First-principles data

Crystal & Symmetry & measured & Theory & Result \\
\hline
Sn$_4$IrLi & I4/mcm & volume = 20.21 Å³/atom (diffraction) & r²SCAN+rVV10 & average volume per atom 20.5 Å^3/atom \\
ZnPdAs & F$\bar{4}$3m & - & r²SCAN with the coupling to phonons & electronic specific heat coefficient γ calculated with r2SCAN 6.56 mJ/(mol K²) \\
Co$_2$CdF$_6$ & P$\bar{3}$1m & - & r²SCAN+U & effective mass of holes in the a–b plane 9.9 m₀ \\
K2Li4PSb & Pmm2 & - & PET-MAD-S 1.6 (machine-learned potential) & lowest zone-centre optic mode frequency (negative when imaginary) 73.89 cm-1 \\